First-principles data

Crystal & Space group & Case & Method & Result & lab value \\
\hline
zinc-blende AlP & F-43m & - & PBEsol & ν_VRH 0.275; Vickers hardness predicted by an empirical model 6.944 GPa; isotropic aggregate VP 7.933 km s⁻¹; isotropic aggregate VS 4.419 km s⁻¹; Debye characteristic temperature from elastic data 535.9 K & microindentation hardness 5.5 GPa, Debye temperature 687 K (300 K) \\
antiperovskite K3BrO & - & - & PBEsol & ν_VRH 0.235; isotropic aggregate VP 3.985 km s⁻¹; isotropic aggregate VS 2.344 km s⁻¹; Debye characteristic temperature from elastic data 255.6 K & - \\
zinc-blende BP & - & +1.6% uniaxial strain along [001] & PBEsol & ν_VRH 0.129; isotropic aggregate VP 11.26 km s⁻¹; isotropic aggregate VS 7.354 km s⁻¹; Debye characteristic temperature from elastic data 1058 K & unstrained BP (F-43m): Poisson's ratio 0.19, Debye temperature 985 K \\
zinc-blende CdS & - & - & PBEsol & ν_VRH 0.370; isotropic aggregate VP 4.185 km s⁻¹; isotropic aggregate VS 1.903 km s⁻¹; Debye characteristic temperature from elastic data 218.9 K & CdS (hexagonal, P63mc): Poisson's ratio 0.38 (polycrystal, 293 K); CdS (hexagonal, class 6mm, P63mc): transverse speed of sound 1800 m/s (piezoelectrically stiffened shear mode v4D); CdS (wurtzite, P63mc): longitudinal speed of sound 4.24 km/s, Debye temperature 215 K (calorimetric, low-temperature limit) \\
NaCl-type SrSe & - & at 8 GPa & PBEsol & ν_VRH 0.294; isotropic aggregate VP 4.898 km s⁻¹; isotropic aggregate VS 2.645 km s⁻¹; Debye characteristic temperature from elastic data 296.7 K & - \\
Ag & - & - & PBEsol & ν_VRH 0.364; isotropic aggregate VP 3.937 km s⁻¹; isotropic aggregate VS 1.820 km s⁻¹; Debye characteristic temperature from elastic data 239.2 K & Poisson's ratio 0.37 (fcc, annealed), longitudinal speed of sound 3600 m/s (typical value), transverse speed of sound 1690 m/s (fcc), Debye temperature 215 K (representative value) \\
rock-salt ScAs & - & - & PBEsol & ν_VRH 0.246; isotropic aggregate VP 5.808 km s⁻¹; isotropic aggregate VS 3.371 km s⁻¹; Debye characteristic temperature from elastic data 411.5 K & - \\
orthorhombic MoNbN2 & Imm2 & - & PBEsol & ν_VRH 0.248; isotropic aggregate VP 8.588 km s⁻¹; isotropic aggregate VS 4.973 km s⁻¹; Debye characteristic temperature from elastic data 756.3 K & - \\
Ca3GeN & Pm-3m & - & PBEsol & ν_VRH 0.224; isotropic aggregate VP 5.983 km s⁻¹; isotropic aggregate VS 3.567 km s⁻¹; Debye characteristic temperature from elastic data 422.7 K & - \\
half-Heusler NiLuSb & F-43m & - & PBEsol & ν_VRH 0.241; isotropic aggregate VP 4.444 km s⁻¹; isotropic aggregate VS 2.597 km s⁻¹; Debye characteristic temperature from elastic data 317.4 K & longitudinal speed of sound 4.5 km/s (polycrystal, 295 K, ultrasonic pulse measurement), transverse speed of sound 2.585 km/s (polycrystal, 295 K, ultrasonic pulse measurement) \\
rock-salt PbSe & Fm-3m & - & PBEsol & ν_VRH 0.263; isotropic aggregate VP 3.358 km s⁻¹; isotropic aggregate VS 1.904 km s⁻¹; Debye characteristic temperature from elastic data 206.5 K & Poisson's ratio 0.27 (polycrystal, PECS sintered), longitudinal speed of sound 3220 m/s, or 3.22 km/s (NaCl type), transverse speed of sound 1750 m/s (300 K, ultrasonic pulse-echo), Debye temperature 144 K \\
zinc-blende ZnSe & F-43m & at 1 GPa & PBE & ν_VRH 0.307; isotropic aggregate VP 4.342 km s⁻¹; isotropic aggregate VS 2.292 km s⁻¹; Debye characteristic temperature from elastic data 267.5 K & ZnSe (F-43m) at ambient pressure: longitudinal speed of sound 4.58 km/s, transverse speed of sound 2.46 km/s, Debye temperature 276 K (calorimetric, T→0 limit from published cryogenic heat capacities); ZnSe (zinc blende, F-43m) at ambient pressure: Poisson's ratio 0.28 \\
rock-salt BaS & Fm-3m & +1% biaxial strain in the (001) plane & PBEsol & ν_VRH 0.251; isotropic aggregate VP 4.223 km s⁻¹; isotropic aggregate VS 2.436 km s⁻¹; Debye characteristic temperature from elastic data 252.5 K & - \\
C & Fd-3m & - & PBEsol & ν_VRH 0.080; Vickers hardness predicted by an empirical model 79.43 GPa; isotropic aggregate VP 18.02 km s⁻¹; isotropic aggregate VS 12.18 km s⁻¹; Debye characteristic temperature from elastic data 2225 K & Poisson's ratio 0.07 (diamond, CVD), Knoop hardness 8820 kgf/mm² (diamond, 110 g load), longitudinal speed of sound 17.5 km/s (diamond), transverse speed of sound 12.8 km/s (diamond), Debye temperature 2200 K (diamond, approximate value) \\
rock-salt CsF & Fm-3m & - & PBEsol & ν_VRH 0.316; isotropic aggregate VP 2.918 km s⁻¹; isotropic aggregate VS 1.515 km s⁻¹; Debye characteristic temperature from elastic data 169.4 K & Poisson's ratio 0.323 (NaCl structure, polycrystal, 298 K, Voigt-Reuss-Hill average of single-crystal constants, from single-crystal elastic constants), Debye temperature 245 K \\
B2 AlIr & - & at 5 GPa & PBE & ν_VRH 0.328; isotropic aggregate VP 5.322 km s⁻¹; isotropic aggregate VS 2.696 km s⁻¹; Debye characteristic temperature from elastic data 378.3 K & - \\
cubic BAs & F-43m & at 16 GPa & PBEsol & ν_VRH 0.209; isotropic aggregate VP 8.302 km s⁻¹; isotropic aggregate VS 5.033 km s⁻¹; Debye characteristic temperature from elastic data 716.7 K & BAs (cubic, F-43m) at ambient pressure: Poisson's ratio 0.22; BAs (zincblende, F-43m) at ambient pressure: Debye temperature 800 K \\
cubic ZnCNi3 & Pm-3m & - & PBEsol & ν_VRH 0.362; isotropic aggregate VP 6.152 km s⁻¹; isotropic aggregate VS 2.865 km s⁻¹; Debye characteristic temperature from elastic data 441.2 K & - \\
tetragonal ZnBeS2 & P-4m2 & +1% uniaxial strain along [100] & PBEsol & ν_VRH 0.273; isotropic aggregate VP 6.552 km s⁻¹; isotropic aggregate VS 3.664 km s⁻¹; Debye characteristic temperature from elastic data 475.8 K & - \\
B1 CsCl & - & - & PBE & ν_VRH 0.289; isotropic aggregate VP 2.656 km s⁻¹; isotropic aggregate VS 1.447 km s⁻¹; Debye characteristic temperature from elastic data 136.1 K & CsCl (CsCl type, Pm-3m): longitudinal speed of sound 2.82 km/s (286 K, Hill average from single-crystal constants, ultrasonic pulse), transverse speed of sound 1.576 km/s (293 K, Hill average from single-crystal constants, ultrasonic pulse), Debye temperature 160.5 K (298 K, from elastic constants, Hill average from single-crystal constants); CsCl (cubic, Pm-3m): Poisson's ratio 0.27 (polycrystal, 293 K) \\
perovskite ZnKF3 & Pm-3m & at 12 GPa & PBEsol & ν_VRH 0.338; isotropic aggregate VP 6.664 km s⁻¹; isotropic aggregate VS 3.299 km s⁻¹; Debye characteristic temperature from elastic data 482.5 K & ZnKF3 (cubic perovskite, Pm-3m) at ambient pressure: Poisson's ratio 0.289 (295 K, Hill average of measured single-crystal elastic constants, ultrasonic pulse), longitudinal speed of sound 5.733 km/s (295 K, isotropic Hill average of measured single-crystal elastic constants, ultrasonic pulse); ZnKF3 (perovskite, Pm-3m) at ambient pressure: transverse speed of sound 3.121 km/s (295 K, Hill average of measured single-crystal constants, ultrasonic pulse), Debye temperature 437.3 K (295 K, from elastic constants, Hill average of measured single-crystal constants, ultrasonic pulse) \\
cubic BiPdSe & P213 & - & PBEsol & ν_VRH 0.353; isotropic aggregate VP 3.720 km s⁻¹; isotropic aggregate VS 1.773 km s⁻¹; Debye characteristic temperature from elastic data 211.5 K & Debye temperature 186 K (calorimetric, low-temperature heat capacity) \\
rock-salt CaTe & - & - & PBE & ν_VRH 0.238; isotropic aggregate VP 4.031 km s⁻¹; isotropic aggregate VS 2.364 km s⁻¹; Debye characteristic temperature from elastic data 244.1 K & - \\
ZnTe & - & - & PBEsol & ν_VRH 0.294; isotropic aggregate VP 3.803 km s⁻¹; isotropic aggregate VS 2.053 km s⁻¹; Debye characteristic temperature from elastic data 224.9 K & Poisson's ratio 0.3 (isotropic average of measured elastic constants), longitudinal speed of sound 3.8 km/s (298 K), Debye temperature 225 K (from low-temperature elastic constants, on a single crystal) \\